DFT results

According to r²SCAN-L, ZrNbGa4 (P6/mmm) (remark: doubtful: it includes the strain energy of another functional's geometry) has an E_form of -0.22 eV per atom.
According to DFT (r2SCAN), intermetallic Mn5NiRh4 (#123) has a 400–700 nm absorption cross section per volume of a sphere in water in the small-particle limit of 17 μm²/μm³ and a 700–1350 nm absorption cross section per volume of a sphere in water in the small-particle limit of 5.2 μm²/μm³.
At the DFT (LDA) level, Ga3AlPN3 (#6) (remark: doubtful: it includes the strain energy of another functional's geometry) shows an E_mix (ref. Ga3AlP4 and Ga3AlN4, both Pm) of 170.7 meV per atom.
According to HSE12, MnCo (Pmma) (at 2 GPa) has a lowest optical phonon frequency at Γ (imaginary shown as negative) of 163.3 cm-1.
At the DFT (r2SCAN) level, intermetallic Pt4Cu3Ga2 (#12) shows an E_form of -0.42 eV per atom.
According to r²SCAN+U, Ag3Fe(AsO4)2 (C2/m) has a me* at 13° from [10−1] of 0.35 m_0, a me* at 2° from [101] of 0.36 m_0 and a b-axis electron effective mass of 0.43 m_0.
According to r²SCAN with HSE06 band edges, the Cl_O defect in NaVO2F2 (#4) (Wyck. 2a, frac. coords. 0.22 0.04 0.56) (remark: further charges may be stable) has a (+1/0) CTL above the VBM of 2.56 eV and a (+1/0) CTL below the CBM of 1.30 eV.
At the DFT (r2SCAN) level, intermetallic La8PtAg2 (#12) (remark: metallic, and in good metals electrons carry most of the heat) shows a K/G of 2.75, a vl of 2.82 km/s, a transverse sound velocity of 1.39 km/s, an average speed of sound of 1.56 km/s, a TD of 148 K and a minimum lattice thermal conductivity κ_min of 0.31 W m-1 K-1.
At the DFT (r2SCAN) level, YScMg (I4mm) shows a product of resistivity and electron mean free path along the least favourable axis of 23.6 ×10⁻¹⁶ Ω m² and a current spin polarization of -13 %.
According to r²SCAN+rVV10, BaCdS2 (barium cadmium sulfide) (#62) has a calculated energy gap of 2.11 eV.
According to optB86b-vdW, trigonal Li2ZrF6 has a cell volume per atom of 11.2 Å3/atom. Experimentally, it has a volume of 11.12 Å³/atom (diffraction).
According to DFT (r2SCAN), intermetallic Sc2Pt2Ga (#15) has an electronic density of states N(EF) with SO coupling of 0.55 per eV per atom.
At the hybrid DFT (HSE06) level, the (101) surface of LiSrBi (Pnma) (ending in Bi over 2 Sr, from the bulk band edges) shows a surface electron affinity of 2.07 eV.
At the r²SCAN+rVV10, against HSE06's band edges level, the H_i defect in In7AsP6 (#36) shows a donor ionization energy ΔED from the conduction band edge of 0.26 eV, an acceptor energy level EA measured from the top of the valence band of 0.91 eV, a deepest defect level measured from the nearest band edge of 0.26 eV and a H⁺ interstitial formation energy at the valence band edge of 1.13 eV.
At the hybrid DFT (HSE06) level, Tl2Sn3Te4 (thallium tin telluride) (#12) shows a calculated direct band gap of 0.79 eV and a calculated energy gap including spin-orbit interaction of 0.00 eV.
At the DFT (r2SCAN) level, intermetallic Ag3GaAl2 (#11) shows an Ag 4d contribution to N(EF) in states per eV per Ag atom of 0.051, a Ga 4s contribution to N(EF) in states per eV per Ga atom of 0.14, a Ga 4p contribution to N(EF) in states per eV per Ga atom of 0.24 and an Al 3p contribution to N(EF) in states per eV per Al atom of 0.26.
At the r²SCAN+U level, Ti4Ge(PO4)6 (#146) shows a main component Vzz of the EFG tensor at Ge of -15.6 ×10²¹ V/m², a ηQ(Ge) of 0.00, an abs(CQ) for Ge of 73.9 MHz and a highest zero-field quadrupole resonance frequency of the Ge nuclei of 12.3 MHz.
At the r²SCAN+rVV10 level, BaSr2S3 (barium strontium sulfide) (#164) shows an electron eff. mass (ab plane) of 0.43 m_0 and an electron m* (∥ c) of 0.46 m_0.
At the DFT (r2SCAN) level, Sr3YRhO6 (strontium yttrium rhodium oxide) (#167) shows a density of states effective mass for electrons of 13 m_0, an effective density of states in the conduction band at 300 K of 1.2e+21 cm⁻³, a ΔE to next CB of 0.00 eV, a mh* of 5.4 m_0, a hole density-of-states effective mass of 10 m_0 and an effective density of states in the valence band at 300 K of 8.3e+20 cm⁻³.
According to DFT (r2SCAN), intermetallic Ti2TaPt3 (#74) has an average net Bader charge per Ti atom of 1.41 e, an average net Bader charge per Ta atom of 1.13 e and an average net Bader charge per Pt atom of -1.31 e.
At the DFT (PBEsol) level, stannite Cu2HgSnS4 (-2.4% [100] uniaxial strain) shows a lowest optical phonon frequency at Γ (imaginary shown as negative) of 43.95 cm-1.
According to DFT (r2SCAN), AuSc6S4 (Cmcm) has an imaginary part of the interband dielectric function at 0.5 eV of 62, an imaginary part of the interband dielectric function at 0.75 eV of 36, an imaginary part of the interband dielectric function at 1 eV of 26, an imaginary part of the interband dielectric function at 1.25 eV of 25, an imaginary part of the interband dielectric function at 1.5 eV of 17 and an imaginary part of the interband dielectric function at 2 eV of 11.
At the DFT (PBEsol) level, CdGa2GeAs4 (#121) shows an elastic stiffness constant C44 of 45.65 GPa, a polycrystalline Poisson's ratio ν (Hill average) of 0.269, a polycrystalline longitudinal sound velocity of 4.513 km/s, a S-wave velocity of the polycrystalline material of 2.538 km/s and a Debye temperature from elastic constants of 292.3 K.
According to DFT (r2SCAN), Ca2Nb2O7 (calcium niobium oxide) (#12) (at T = 600 K) has a κph ∥ a of 3.1 W m-1 K-1, a κL along b of 2.2 W m-1 K-1 and a lattice thermal conductivity κl in the c direction of 2.5 W m-1 K-1.
At the DFT (PBEsol) level, CsCdBr3 (P63/mmc) shows a cell volume per atom of 33.8 Å3/atom. Experiment gives CsCdBr3 (P63mc) a volume of 34.87 Å³/atom (293 K, diffraction).
According to DFT (r2SCAN), Cu2PS3 (#44) (remark: metallic, and in good metals electrons carry most of the heat) has a K/G of 2.23, a vl of 5.58 km/s, a transverse sound velocity of 2.96 km/s, an average speed of sound of 3.30 km/s, a TD of 380 K and a minimum lattice thermal conductivity κ_min of 0.95 W m-1 K-1.
At the r²SCAN with HSE06 band edges level, a film of CuAl on gallium nitride (000-1) (remark: this method failed its lab check) shows an n-type SBH of 1.07 eV and a p-type SBH of 2.09 eV.
At the rev-vdW-DF2 level, AsS2 (#205) shows a D_calc of 3.940 g cm⁻³, an avg. NN distance rNN of 2.534 Å, a lattice parameter along the a axis of 6.166 Å and a minimum pair distance r_min around As sites of 2.534 Å.
According to DFT (r2SCAN), Nb12RhAu3 (Pmmm) has a Nb 4d contribution to N(EF) in states per eV per Nb atom of 1.49, a Rh 4d contribution to N(EF) in states per eV per Rh atom of 0.58 and an Au 5d contribution to N(EF) in states per eV per Au atom of 0.32.
According to DFT (r2SCAN), FeSi-type PdAl ((001) in-plane biaxial strain of +2%, no out-of-plane cell relaxation) has a lowest optical phonon frequency at Γ (imaginary shown as negative) of 117.0 cm-1.
According to DFT (r2SCAN), Na3NpO4(OH)2 (#43) has a refractive index na (E ∥ a) of 1.663, a refractive index nb (E ∥ b) of 1.714 and a refractive index for light polarized along the c axis of 1.706.
According to r²SCAN+rVV10, glassy (Al2O3)0.835(MgO)0.165 (remark: a learned potential made the glass) has a mean Born charge of Al of 2.74 e, a mean Born charge of Mg of 2.02 e and a mean Born charge of O of -1.84 e.